DFT results

Crystal & Space group & Case & measured & Method & Remark & Result \\
\hline
cesium thallium indium chloride (CsTlIn2Cl4) & P2/m & - & - & GGA-PBEsol & - & lowest zone-center optical phonon frequency (negative if imaginary) -62.26 cm-1; ε_∞ (isotropic average) 4.235; long-wavelength index of refraction (isotropic average) 2.058 \\
calcium gold antimonide (CaAu6Sb2) & C2/m & - & - & r²SCAN & - & ⟨V_Bader⟩(Ca) 14.0 Å3; ⟨V_Bader⟩(Au) 24.4 Å3; ⟨V_Bader⟩(Sb) 21.9 Å3 \\
cobalt germanide (CoGe2) & I4/mcm & - & - & r²SCAN & - & square root of the c-axis mean-square displacement (MSD) of Co at 298 K 0.068 Å; root mean square atomic displacement (Co, ⊥ c, 298 K) 0.094 Å; square root of the c-axis mean-square displacement (MSD) of Ge at 298 K 0.087 Å; root mean square atomic displacement (Ge, ⊥ c, 298 K) 0.072 Å \\
strontium protactinium phosphide (Sr2PaP3) & Immm & - & - & r2SCAN+rVV10 & without LO-TO splitting & highest optical phonon frequency at Γ 276 cm-1 \\
CaNi3(P2O7)2 & P2_1/c & at 300 K & - & r2SCAN+U & - & lattice thermal conductivity along the a axis 3.2 W m-1 K-1; κ_L along b 3.1 W m-1 K-1; lattice thermal conductivity along [001] 3.4 W m-1 K-1 \\
zincblende InAs & F-43m & chromium in an interstitial position (Cr(i)) & - & r2SCAN+rVV10 with HSE06 band edges & further charges may be stable & (1+/2+) double donor level above the valence band 0.09 eV; (1+/2+) double donor level below the conduction band 0.33 eV \\
rubidium silver bromide (RbAgBr6) & P-1 & - & - & HSE & - & calculated E_g^dir 2.08 eV; calculated band gap with SOC 2.05 eV \\
rhenium niobium tungsten selenide (ReNb2WSe8) & P-6m2 & - & - & r2SCAN+rVV10 & - & density 7.690 g/cm3; mean nearest-neighbor separation 2.560 Å; a-axis lattice constant 3.403 Å; c-axis lattice parameter 25.57 Å; Re-site bond length averaged over the 6 nearest neighbours 2.515 Å \\
scandium tin carbide (Sc3SnC) & Pm-3m & - & - & r²SCAN & - & DOS at E_F with SOC 0.51 per eV per atom \\
Ba4AgF10 & R-3m & - & - & r²SCAN & - & Ag local moment 0.57 μB \\
Fe2B(101) [I4/mcm] on a BaNb4O6(100) [P4/mmm] substrate & - & - & - & r2SCAN+rVV10 & - & W_sep 3.16 J/m^2; shortest interatomic distance across the interface 1.94 Å; work function of the film minus that of the substrate 0.921 eV \\
SrPbGeS4 & P2_1/m & - & - & r2SCAN+rVV10 & - & d_NN(Ge–S) 2.19 Å; d_NN(Pb–S) 2.94 Å; d_NN(Sr–S) 2.95 Å \\
SiC & P3m1 & C vacancy, site 1c at 2/3 1/3 0.95 & - & r2SCAN with HSE06 band edges & - & no. of unpaired electrons for defect charge +2 0.00; no. of unpaired electrons for defect charge +1 1; no. of unpaired electrons for defect charge 0 0.00 \\
Mg3RuPt12 intermetallic & P4/mmm & - & - & r²SCAN & - & highest spin moment in any atom-centred sphere 1.94 μB \\
ordered In0.25Ga0.75N & P-43m & +2% uniaxial strain along [110], other dimensions held & In0.25Ga0.75N (alloy, P63mc): band gap 2.55 eV (film, 105 nm, 295 K, optical transmission) & GGA-PBEsol & - & calculated smallest direct gap 0.831 eV \\
potassium cadmium scandium telluride (KCdScTe3) & Cmcm & - & - & r2SCAN+rVV10 & - & B_0 25 GPa \\